r2SCAN meta-GGA run on Zr3CoIr2ZnAl2 (Amm2) finished: net moment = 0.0 μB per atom
r²SCAN+rVV10 run on cubic Cs3Sb (Fm-3m), (100) surface, ending in half a plane of Cs over CsSb, from the bulk band edges (remark: The ionisation energy lies outside the usual range, so it may be wrong) finished: surface electron affinity = 0.3 eV [experiment: Cs3Sb (Fm-3m): surface electron affinity = 0.45 eV (film, model fit to photoemission yield)]
r2SCAN meta-GGA run on NaInGeO4 (I-4) finished: static permittivity = 6
HSE06 with spin–orbit coupling run on brannerite-type ZnV2O6 (C2/m), electrons finished: Seebeck coefficient at 300 K (doping 1e+18 per cm³) = -763 μV/K, Seebeck coefficient at 300 K (doping 1e+19 per cm³) = -565 μV/K, Seebeck coefficient at 300 K (doping 1e+20 per cm³) = -368 μV/K, Seebeck coefficient at 300 K (doping 1e+21 per cm³) = -179 μV/K
r²SCAN+rVV10 run on In15SnBi4 (P4/mmm) finished: states at the Fermi level per eV per atom of its element (In 5s) = 0.13, states at the Fermi level per eV per atom of its element (In 5p) = 0.26, states at the Fermi level per eV per atom of its element (Sn 5s) = 0.061, states at the Fermi level per eV per atom of its element (Sn 5p) = 0.53, states at the Fermi level per eV per atom of its element (Bi 6s) = 0.036, states at the Fermi level per eV per atom of its element (Bi 6p) = 0.45
HSE06 hybrid DFT run on Mg3As2I12 (P2/m) finished: calculated band gap = 2.8 eV
r²SCAN+DMFT at 600 K with a fixed double counting run on Fe8Al (R-3), double counting: fixed, bands: r2scan, kelvin: 600 finished: magnetic ions' share of the states at the poorer edge of the gap by DMFT, taken as 0 if there is no gap or a wide band sets it = 0.00 %, mean lasting moment of the Fe atoms by DMFT = 1.68 μB
r2SCAN meta-GGA run on SrScCu10 (Pmmm) finished: electrons per atom (filled shells, Sc 3d) = 1.8, band centre from the Fermi level (filled shells, Sc 3d) = -2.34 eV, electrons per atom (filled shells, Cu 3d) = 9.8, band centre from the Fermi level (filled shells, Cu 3d) = -3.15 eV